First-principles data

BaSF [No. 12] / DFT-r2SCAN / convex hull distance ΔE_hull 0.0 meV/atom / cohesion energy 4.90 eV/atom / calculated density 4.57 g/cc
Fm-3m LaP(100)/Fm-3m Na2Te(111) stack / r2SCAN+rVV10 with HSE06 band edges / VBO (LaP relative to Na2Te) 1.06 eV / CBO (LaP relative to Na2Te) -1.58 eV
CaSc2Te4 [No. 74] / r2SCAN+rVV10 / electron effective mass m* 0.45 m₀
Cs2CuNbTe4 [No. 70] / r2SCAN+rVV10 / 5p-projected electron count per Cs site in the occupied bands 6.0 / normalized first moment of the occupied Cs 5p projected density of states about the VBM -8.81 eV / 3d-projected electron count per Cu site in the occupied bands 9.8 / normalized first moment of the occupied Cu 3d projected density of states about the VBM -2.46 eV / 4d-projected electron count per Nb site in the occupied bands 4.2 / normalized first moment of the occupied Nb 4d projected density of states about the VBM -2.48 eV
HfV2Al4 [No. 139] / DFT-PBEsol / mean atomic volume 15.4 Å^3/atom
NaSmTe2 [R-3m] / r2SCAN+rVV10 / Vzz at the Na nucleus -0.02 ×10²¹ V/m² / EFG asymmetry parameter η at the Na site 0.00 / magnitude of the Na quadrupole coupling constant 0.049 MHz / maximum sodium nuclear quadrupole resonance (NQR) frequency 0.025 MHz / Vzz at the Te nucleus -0.26 ×10²¹ V/m² / EFG asymmetry parameter η at the Te site 0.00
MgV2O4 [No. 2] / DFT-HSE06 / magnitude of the largest V magnetic moment within atomic spheres 1.47 Bohr magnetons [measured: MgV2O4 (tetragonally distorted spinel, I-4m2): ordered moment = 0.47 μB (for V, neutron diffraction)]
RaLa2Cr2TiO9 [Cmmm] / r2SCAN+SOC / anisotropy constant K 0.027 MJ/m³ / MAE 0.015 meV per magnetic atom
PbSi7C8 [F-43m] / GFN1-xTB (tight binding) / C44 155.7 GPa / isotropic Poisson ratio (VRH) 0.238 / polycrystalline longitudinal elastic wave velocity vl 8.991 km s⁻¹ / polycrystalline shear wave velocity 5.271 km s⁻¹ / Debye temperature ΘD from the average sound velocity 762.9 K
Ba4RhNBr2 [P2/m] / r2SCAN+rVV10 shifted to the HSE06 gap / computed blueshift of the absorption onset from the bandgap 0.61 eV / direct absorption onset at α = 10 μm⁻¹ 1.66 eV / direct-transition absorption coefficient α(589 nm) 17 per μm / maximum theoretical PV efficiency for a 0.5-micrometer-thick absorber (direct absorption only) 13.5 %
Ca2YTaN4 [No. 10] / DFT-r2SCAN / me* along b 0.19 m₀ / [101]-direction electron mass 0.24 m₀ / effective mass of electrons at an angle of 2° to [10−1] 1.5 m₀
YScSe3 [Cmcm] / r2SCAN shifted to the HSE06 gap / computed blueshift of the absorption onset from the bandgap 1.05 eV / direct absorption onset at α = 10 μm⁻¹ 2.71 eV / direct-transition absorption coefficient α(589 nm) 4.3 per μm / maximum theoretical PV efficiency for a 0.5-micrometer-thick absorber (direct absorption only) 9.3 %